Computed values

With r2SCAN+rVV10, we obtain for BaAg2AlTe4 in I-42m, #121 a reflectance (450 nm) of 30 %, a reflectance (550 nm) of 24 %, a reflectance (633 nm) of 23 % and a reflectance (650 nm) of 22 %.
Calculations on Ti6N5 in C2/m, #12 with PBEsol yield a shear modulus of 163 GPa and a Young's modulus of 402 GPa.
With r2SCAN, we obtain for Ta2Se3 in C2/m, #12 a plasma frequency of 1.60 eV, a rms Fermi velocity of 2.51 ×10⁵ m/s, a resistivity times mean free path of 52.6 ×10⁻¹⁶ Ω m², a lowest plasma frequency of 1.21 eV, a highest plasma frequency of 1.78 eV and a resistivity times mean free path along best axis of 43.5 ×10⁻¹⁶ Ω m².
With PBEsol, we obtain for ZrMnP in Pnma, #62 an electron phonon coupling lambda (carriers by spin, minority) of 0.35 and a transport electron phonon coupling (carriers by spin, minority) of 0.35.
Calculations on Sr6SeTe5 in C2/m, #12 with TASK yield a hole mass (harmonic mean over directions) of 0.440 m_e.
With r2SCAN, we obtain for KNaC2 in Pnma an energy above hull of 133 meV/atom, a cohesive energy of 4.19 eV/atom and a density of 1.87 g/cm³.
Calculations on RbMnP2S7 in C2, #5 with HSE06 yield a theoretical least direct gap of 0.89 eV.
With r2SCAN, we obtain for Cu3TiSe4 in P-43m, #215 a reflectance (450 nm) of 32 %, a reflectance (550 nm) of 25 %, a reflectance (633 nm) of 22 % and a reflectance (650 nm) of 21 %.
With r2SCAN, we obtain for the (111) face of rock-salt hafnium carbide (outermost layer half a layer of Hf, subsurface C) an outer atoms move out from slab middle (Hf) of -0.26 Å.
With r2SCAN, we obtain for the (0001) face of K2Ga2Sb2O7 in P-3m1, #164 a surface energy of 0.25 J/m².
Calculations on ordered GaSb0.5P0.5 in P-4m2, #115 with r2SCAN+SOC (remark: The undoped crystal's own electrons and holes change the coefficient by 10 μV/K or more up to 10¹⁸ per cm³ at 600 K and up to 10¹⁹ at 900 K, and the second set's often at heavier doping and lower temperature too. Those values, of which some even have their sign reversed, hang on the gap, and on giving electrons and holes the same relaxation time. r2SCAN usually makes a gap too narrow. HSE06 gives these bands a gap of 0.68 eV) yield a undoped conductivity over relaxation time (a, 300 K) of 0.00052 ×10¹⁸ per Ω m s, a undoped conductivity over relaxation time (a, 600 K) of 0.064 ×10¹⁸ per Ω m s, a undoped conductivity over relaxation time (a, 900 K) of 0.47 ×10¹⁸ per Ω m s, a undoped conductivity over relaxation time (c, 300 K) of 0.00036 ×10¹⁸ per Ω m s, a undoped conductivity over relaxation time (c, 600 K) of 0.048 ×10¹⁸ per Ω m s and a undoped conductivity over relaxation time (c, 900 K) of 0.35 ×10¹⁸ per Ω m s.
Calculations on Na3HoSi2O7 in P63/m, #176 with r2SCAN yield a hole mass (in the ab plane) of 43 m_e and a hole mass (along c) of 13 m_e.
Calculations on the Na-F pair (Na(Ca)–F(i)) in α-calcium fluoride with r2SCAN (remark: the host may rearrange around F_i(+1)) yield a binding energy (positive if they attract) (Na_Ca(0) + F_i(+1) → Na_Ca–F_i(+1)) of 0.52 eV.
Calculations on Sc2(CN2)3 (scandium carbodiimide) in R-3c, #167 with MPB, on r2SCAN with the gap of HSE06 yield a shortest wavelength at which a waveguide's dispersion is anomalous of 733 nm.
Calculations on SrInGe in C2/m, #12 with SevenNet-0 (machine-learned potential) yield a shear modulus (Hill average) of 7.52 GPa, a Young's modulus (Hill average) of 21.02 GPa, a Poisson's ratio (Hill average) of 0.397, a longitudinal speed of sound in a polycrystal of 2.842 km/s, a transverse speed of sound in a polycrystal of 1.173 km/s and an elastic Debye temperature of 130.4 K.
With r2SCAN, we obtain for CaRhZnGa2 in I-4m2, #119 a width of hyperbolic range of 0.00 eV and a mean interband ε2 from 800 to 2500 nm of 37.
Experiment gives Nb2C (β, hexagonal) a density of 7.85 g/cm³ (X-ray density). Calculations on beta-diniobium carbide in P-31m, #162 with r2SCAN yield a shear modulus of 126 GPa, a Young's modulus of 323 GPa, a Poisson ratio of 0.28, a density of 7.80 g/cm³, a hydrostatic bulk modulus of 250 GPa and a universal anisotropy index of 0.10.
With r2SCAN+U+rVV10, we obtain for CsCo4Cl8 in P3, #143 an energy above hull of 137 meV/atom and a density of 3.33 g/cm³.
Experiment gives KMgSb (P4/nmm) a volume of 31.65 Å³/atom (diffraction). Calculations on KMgSb in P63/mmc, #194 with HSE06 yield a volume of 34.9 Å³ per atom.
In experiments on CdSe (P63mc), the volume is 28.05 Å³/atom (diffraction). Calculations on CdSe (cadmium selenide) in C2/m, #12 (spin polarisation off) with HSE06 yield a volume of 23.1 Å³ per atom.
Calculations on Cs2SrSn2Se4 in C2/m, #12 with LDA yield a theoretical band gap of 0.67 eV.
With a fit to the RPA's screening (on r2SCAN's bands), we obtain for LiBeAs in P4/nmm, #129 an inverse range of the screening of 1.21 Å⁻¹.
With r2SCAN with HSE06 band edges, we obtain for C replacing O in AlSiO3 in P-31m, #162 a transition level above valence band (-1/-2) of 4.91 eV and a transition level below conduction band (-1/-2) of 1.91 eV.
Calculations on ZnAsF5 in C2/c, #15 with r2SCAN yield a bulk modulus of 25 GPa.
Calculations on the (100) surface of InTeSe3 in P21/m (ending in Se over Te, Se and In) with r2SCAN+rVV10 yield a surface energy of 0.42 J/m².
Calculations on a vacant Zn site in Ca3Zn3Te2O12 garnet with r2SCAN with HSE06 band edges yield a zero phonon line (electron capture at charge -1) of 2.23 eV, a relaxation energy (electron capture at charge -1) of 1.20 eV, a mean phonon energy (electron capture at charge -1) of 58 meV, a lower bound on the Huang Rhys factor (electron capture at charge -1) of 20.8, a classical barrier to nonradiative capture (electron capture at charge -1) of 0.22 eV and an emission peak if radiative (electron capture at charge -1) of 1.02 eV.
Calculations on LiRuCl6 in C2/m, #12 with r2SCAN+rVV10 yield a mean Bader charge (Li) of 0.91 e, a mean Bader charge (Ru) of 1.57 e and a mean Bader charge (Cl) of -0.41 e.
With r2SCAN+rVV10, we obtain for Ca8SnN2 in Immm, #71 a bulk modulus of 34 GPa.
Calculations on KMoSbO5 in P21/c, #14 with r2SCAN yield a bulk over shear modulus of 1.73, a longitudinal sound speed of 3.54 km/s, a transverse sound speed of 2.03 km/s, a mean sound speed of 2.25 km/s, a Debye temperature of 257 K and a minimum lattice thermal conductivity of 0.62 W/(m K).
Calculations on eta carbide (Fe2C) with r2SCAN yield an interband ε2 (0.5 eV) of 49, an interband ε2 (0.75 eV) of 38, an interband ε2 (1 eV) of 36, an interband ε2 (1.25 eV) of 29, an interband ε2 (1.5 eV) of 25 and an interband ε2 (2 eV) of 19.
Calculations on NaInSn2F8 in P2/m, #10 with r2SCAN+SOC yield a valence spin splitting of 0.00 meV, a valence spin splitting coefficient α of 0.00 eV Å, a conduction spin splitting of 0.00 meV and a conduction spin splitting coefficient α of 0.00 eV Å.
With r2SCAN, we obtain for LaMn2N3 in Immm, #71 a magnetic moment of 0.00 μB per atom.